Computed values

Formula & Symmetry & Case & Functional & Result & observed \\
\hline
IO$_2$ (iodine dioxide) & P2$_1$/c & - & r²SCAN+rVV10 & density of states effective mass of holes 1.0 m_0; effective DOS N$_v$ (T = 300 K) 2.6e+19 per cm³; energy offset between the first and second valence bands 0.53 eV & - \\
zinc-blende CdSe & F-43m & +2.4% biaxial strain in the (110) plane & PBEsol+D3(BJ) & calculated direct band gap 0.339 eV & unstrained CdSe (zincblende, F-43m): band gap 1.7 eV (300 K) \\
GaAs$_{1-x}$Sb$_x$ (x = 0.875)/Al$_x$Ga$_{1-x}$Sb (x = 0.375) heterojunction, (001) orientation, at the in-plane lattice constant of InAs & - & - & HSE06 with spin–orbit coupling & conduction band lineup (Al$_{0.375}$Ga$_{0.625}$Sb measured from GaAs$_{0.125}$Sb$_{0.875}$) 0.454 eV; valence band lineup (GaAs$_{0.125}$Sb$_{0.875}$ measured from Al$_{0.375}$Ga$_{0.625}$Sb) 0.123 eV; calculated band gap E$_g$ of GaAs$_{0.125}$Sb$_{0.875}$ 0.487 eV; calculated band gap E$_g$ of Al$_{0.375}$Ga$_{0.625}$Sb 1.064 eV & - \\
Sr2LaMoO6 & P21/c & - & r²SCAN+U & magnitude of e²qQ/h at the La site 44.0 MHz; highest-frequency La NQR line 9.12 MHz; main component V$_{zz}$ of the EFG tensor at Mo 7.47 ×10²¹ V/m²; Mo quadrupolar asymmetry parameter η$_Q$ 0.48; magnitude of e²qQ/h at the Mo site 3.97 MHz; highest-frequency Mo NQR line 1.14 MHz & - \\
NaCr$_3$O$_8$ & C2/m & - & r²SCAN+U with the gap of HSE06, with independent particles & film extinction coefficient at 248 nm 1.09; real part of the film's complex refractive index at 248 nm 2.56 & - \\
Sr5(BO3)3F & Pnma & - & r2SCAN & nearest-neighbour B–O distance 1.37 Å; nearest-neighbour Sr–F distance 2.40 Å; nearest-neighbour Sr–O distance 2.44 Å & - \\
CeOs$_4$P$_{12}$ & Im$\bar{3}$ & - & r²SCANh & lattice parameter along the a axis 8.068 Å & a = 8.063 Å (X-ray diffraction) \\
Ti$_5$TaN$_6$ & C2/m & - & r2SCAN & electronic DOS at the Fermi energy 0.43 per eV per atom & - \\